DFT results

Task: estimate the r2SCAN meta-GGA result for Ti4InBi (space group Cmmm).
Answer: density of states at the Fermi level 0.78 per eV per atom

Task: estimate the r2SCAN meta-GGA result for tetragonal Ti2FePtSb2 (space group I-42d, no. 122).
Answer: refractive index n⊥ for polarisation normal to c 4.408 and refractive index for light polarized along the c axis 4.351

Q: What does r2SCAN meta-GGA give for CsMg2Cd2As3 (space group Pmmm)?
A: The effective mass of electrons is 0.13 m_0.

Q: What does r2SCAN meta-GGA give for Ga2Al2Sb2O9 (space group Pbam)?
A: The u_rms(Ga) along a at 298 K is 0.064 Å, the root mean square displacement (RMSD) of Ga along the crystallographic b axis at 298 K is 0.064 Å, the r.m.s. amplitude of thermal vibration of Ga along the c-axis at T = 298 K is 0.064 Å, the u_rms(Al) along a at 298 K is 0.067 Å, the root mean square displacement (RMSD) of Al along the crystallographic b axis at 298 K is 0.066 Å and the r.m.s. amplitude of thermal vibration of Al along the c-axis at T = 298 K is 0.058 Å.

Task: estimate the r2SCAN meta-GGA result for monoclinic CaHg2O3 (space group C2/c, no. 15).
Answer: calculated smallest direct band-gap energy Eg,dir 2.18 eV

Task: estimate the HSE06 + spin-orbit coupling result for the In0.5Ga0.5As0.9375Sb0.0625/Al0.5625Ga0.4375As0.4375Sb0.5625 heterojunction, (001) orientation, at the in-plane lattice constant of In0.75Ga0.25As.
Answer: CBO (Al0.5625Ga0.4375As0.4375Sb0.5625 relative to In0.5Ga0.5As0.9375Sb0.0625) 0.992 eV, VBO (In0.5Ga0.5As0.9375Sb0.0625 relative to Al0.5625Ga0.4375As0.4375Sb0.5625) -0.0683 eV, calculated band gap Eg of In0.5Ga0.5As0.9375Sb0.0625 0.414 eV and calculated band gap Eg of Al0.5625Ga0.4375As0.4375Sb0.5625 1.34 eV

Task: estimate the HSE06 hybrid DFT result for Ta2SiC (space group Imm2) (on the lattice of W2SiC) (remark: without LO-TO splitting).
Answer: highest Γ-point phonon frequency 576 cm⁻¹

Q: What does HSE06 hybrid DFT give for hydrogen incorporated on the oxygen site in a-TiO2 (remark: this method missed its lab check; a learned potential made the glass)?
A: The site-to-site standard deviation of the vertical transition level (0 → +1) relative to the valence band maximum is 0.17 eV.

Q: What does r²SCAN+rVV10 give for the CdS(110) [F-43m]/BeTe(110) [F-43m] interface?
A: The interfacial separation energy per unit area is 1.35 J/m2, the shortest cross-interface distance d_min is 2.07 Å and the interface dipole is -0.13 eV.

Task: estimate the r2SCAN meta-GGA result for Mn7PtN2 (space group P4/mmm).
Answer: V/N 12.6 Å³ per atom

Task: estimate the r²SCAN+rVV10 result for triclinic C21H16O2S (space group P1, no. 1).
Answer: energy above hull (E_hull) 179 meV/atom, cohesive energy 5.28 eV/atom and density ρ 1.41 g/cc

Q: What does r²SCAN+U give for orthorhombic Cs2BaNpO5 (space group Immm, no. 71)?
A: The number of 5f electrons per neptunium atom in filled states is 3.6, the centre of gravity of the occupied Np 5f states with respect to the top of the valence band is -1.17 eV, the number of 2p electrons per oxygen atom in filled states is 4.8 and the centre of gravity of the occupied O 2p states with respect to the top of the valence band is -1.78 eV.

Task: estimate the r²SCAN+rVV10 result for monoclinic RbAgHfTeSeS (space group P21/m, no. 11).
Answer: absorption cross section per unit volume of a small sphere in water from 400 to 700 nm 6.1 μm²/μm³ and absorption cross section per unit volume of a small sphere in water from 700 to 1350 nm 0.68 μm²/μm³

Task: estimate the r2SCAN meta-GGA result for Nb5W2 (space group I4/mmm).
Answer: shortest W–W bond length 2.76 Å, Nb–W nearest-neighbor distance 2.81 Å and shortest Nb–Nb bond length 2.84 Å

Task: estimate the DFT (PBEsol) result for tetragonal ordered Cd0.25Zn0.75Te (space group P-4m2, no. 115).
Answer: bulk modulus B0 48 GPa

Task: estimate the DFT (PBEsol) result for trigonal ordered Cd0.5Hg0.5S (space group P3m1, no. 156) ((0001)-plane biaxial strain: +2.4%).
Answer: lattice parameter a 4.250 Å, c lattice constant 6.600 Å, density ρ 6.067 g/cc, average nearest-neighbor distance ⟨dNN⟩ 2.557 Å, shortest S nearest-neighbour distance 2.552 Å and distance from sulfur to the furthest atom in its first coordination sphere 2.573 Å

Task: estimate the r²SCAN with HSE06 band edges result for oxygen on the iodine site in tetragonal DyBi2O4I (space group P4/mmm, no. 123) (remark: 4f levels left out).
Answer: E(-/+) - E_VBM 0.82 eV and E_CBM - E(-/+) 1.35 eV

Q: What does r²SCAN+rVV10 with HSE06 band edges give for Im-3m Fe(100) on Fm-3m SrO(100), fit 2 (remark: this method failed a lab check: a barrier's change between two metals on one substrate)?
A: The electron barrier height is 1.31 eV and the hole barrier height is 3.47 eV.

When ZnGeAs2 (I-42d) is measured, the volume is 22.40 Å³/atom (diffraction).
Task: estimate the DFT (PBEsol) result for chalcopyrite zinc germanium diarsenide.
Answer: V/N 22.4 Å³ per atom

Q: What does r2SCAN meta-GGA give for rhombohedral Ba3Rh2RuO9 (space group R3m, no. 160)?
A: The Curie temperature is 15 K, the mean-field estimate of the ordering temperature is 20 K, the Curie–Weiss temperature is 20 K, the width of the magnon spectrum is 9.2 meV, the magnon stiffness is 34 meV Å² and the exchange stiffness constant Aex is 0.13 pJ/m.

Task: estimate the DFT-LDA result for monoclinic GeBiSe (space group C2/m, no. 12).
Answer: calculated band gap 0.00 eV

Q: What does HSE06 hybrid DFT give for monoclinic KCuPaS4 (space group P21/m, no. 11)?
A: The calculated band gap is 0.00 eV.

Q: What does PBEsol+DMFT give for tetragonal Fe2Pd3Zn (space group P4/mmm, no. 123)?
A: The largest long-lived d-shell local moment in the paramagnetic state is 2.821 μ_B and the instantaneous d-shell moment (maximum over sites) is 2.945 μ_B.

Task: estimate the r2SCAN meta-GGA result for RbSr(CO3)F (space group P-6m2).
Answer: max. polar LO freq. 1521 cm⁻¹